Computed values

formula & space group & system & experiment & functional & result \\
\hline
Nb$_3$Mo intermetallic & Fm-3m & spin-orbit: if heavy & Nb0.75Mo0.25 (alloy, bcc, Im-3m): Sommerfeld coefficient = 4.52 mJ/(mol K²) & r²SCAN with the coupling to phonons & Sommerfeld coefficient γ (r2SCAN, SOC-corrected where applicable) 18.23 mJ/(mol K²) \\
bcc niobium & - & - & Sommerfeld coefficient = 7.66 mJ/(mol K²) (bcc) & r²SCAN with the coupling to phonons & Sommerfeld coefficient γ (r2SCAN, SOC-corrected where applicable) 8.49 mJ/(mol K²) \\
rock-salt thorium mononitride & - & - & Sommerfeld coefficient = 3.1 mJ/(mol K²), superconducting temperature = 3.3 K & Eliashberg theory (on r²SCAN's linear response, with PBEsol's spin-orbit correction) & Sommerfeld coefficient γ (r2SCAN, SOC-corrected where applicable) 4.42 mJ/(mol K²); r2SCAN superconducting critical temperature from the anisotropic Eliashberg equations with any spin–orbit coupling (SOC) correction applied 9.1 K; electron-phonon coupling constant λ 0.80; isotropic Eliashberg T$_c$ 8.3 K; relative spread of the superconducting gap over the Fermi surface (r2SCAN, with any SOC correction) 35 %; clean-limit London penetration depth (r2SCAN, with any spin-orbit correction) 39 nm \\
calcium rhodium phosphide (CaRh$_2$P$_2$) & I4/mmm & spin-orbit: if heavy & Sommerfeld coefficient = 10.7 mJ/(mol K²) (by heat capacity, on single crystals) & r²SCAN with the coupling to phonons & Sommerfeld coefficient γ (r2SCAN, SOC-corrected where applicable) 11.21 mJ/(mol K²) \\
A15 tungsten & - & - & superconducting temperature = 3.1 K (β); W (bcc, Im-3m): Sommerfeld coefficient = 0.9 mJ/(mol K²), electron–phonon coupling constant = 0.25 & Eliashberg theory (on r²SCAN's linear response, with PBEsol's spin-orbit correction) & Sommerfeld coefficient γ (r2SCAN, SOC-corrected where applicable) 0.84 mJ/(mol K²); r2SCAN superconducting critical temperature from the anisotropic Eliashberg equations with any spin–orbit coupling (SOC) correction applied 0.0 K; electron-phonon coupling constant λ 0.25; isotropic Eliashberg T$_c$ 0.0 K; electron–phonon coupling constant times mean square phonon energy (r2SCAN, including any spin–orbit correction) 94 meV²; ω$_{log}$ (r2SCAN, with any SOC correction) 18.0 meV \\
Zr (zirconium) & R-3m & spin-orbit: if heavy & Zr (P63/mmc): Sommerfeld coefficient = 2.91 mJ/(mol K²) & r²SCAN with the coupling to phonons & Sommerfeld coefficient γ (r2SCAN, SOC-corrected where applicable) 6.65 mJ/(mol K²) \\
scandium cobalt carbide (Sc$_3$CoC$_4$) & Immm & spin-orbit: if heavy & Sommerfeld coefficient = 5.704 mJ/(mol K²) (specific heat) & r²SCAN with the coupling to phonons & Sommerfeld coefficient γ (r2SCAN, SOC-corrected where applicable) 9.03 mJ/(mol K²) \\